DFT results

When Rb2LiCrCl6 (P-3m1) is calculated with r2SCAN+U+rVV10, the electron density-of-states effective mass is 7.9 m0, the NC (300 K) is 5.6e+20 per cm³, the E(next same-spin CB) − E(lowest CB) is 0.04 eV, the hole effective mass is 6.4 m0, the effective hole mass for density of states calculations is 6.8 m0 and the effective density of states for holes at T = 300 K is 4.4e+20 per cm³.
We ran r2SCAN+rVV10 on rutile MgF2 (P42/mnm, tetragonal) and found that its C33 is 212 GPa, its C44 is 57.4 GPa and its C66 is 105 GPa. In the lab, it shows a C33 of 201 GPa (single crystal), a C44 of 56.64 GPa (single crystal, 300 K) and a C66 of 96 GPa (single crystal).
When Bi3InSe6 (P21/m, monoclinic) is calculated with HSE06, the calculated direct gap Eg^dir is 1.26 eV.
We ran r2SCAN on Sc2PtAs (Amm2) and found that its Drude plasma frequency is 3.40 eV, its RMS Fermi velocity is 4.90 ×10⁵ m/s, its resistivity–mean free path product (ρλ) is 22.0 ×10⁻¹⁶ Ω m², its lowest plasma frequency ωp is 2.40 eV, its ħω_p (max) is 4.64 eV and its best-axis ρλ is 13.3 ×10⁻¹⁶ Ω m².
We ran BLYP on ordered Si0.5Ge0.5 (R3, rhombohedral) (pressure: 7.5 GPa) and found that its volume per atom is 19.5 Å^3/atom.
We ran r2SCAN+rVV10 on Ru(SO4)2 (C2/m, monoclinic) and found that its TMF is 174 K, its Curie–Weiss θ is -176 K, its width of the magnon spectrum is 45 meV, its highest magnon speed is 31 km s⁻¹ and its velocity of the slowest spin waves is 3.6 km s⁻¹.
We ran r2SCAN+rVV10 with HSE06 band edges on HfN (100) on a CaBr2 (100) substrate (remark: this method failed a lab check: a barrier's change between two metals on one substrate) and found that its n-type Schottky barrier height is 1.18 eV and its p-type Schottky barrier height is 4.71 eV.
When the point defect V(Hf) (q = 0) (site 3 of 3) in Hf3NbAl2C2 (P3m1, trigonal) (32-atom supercell, elemental reference states) is calculated with HSE06 (remark: doubtful: it includes the strain energy of another functional's geometry), the E_form is 6.38 eV.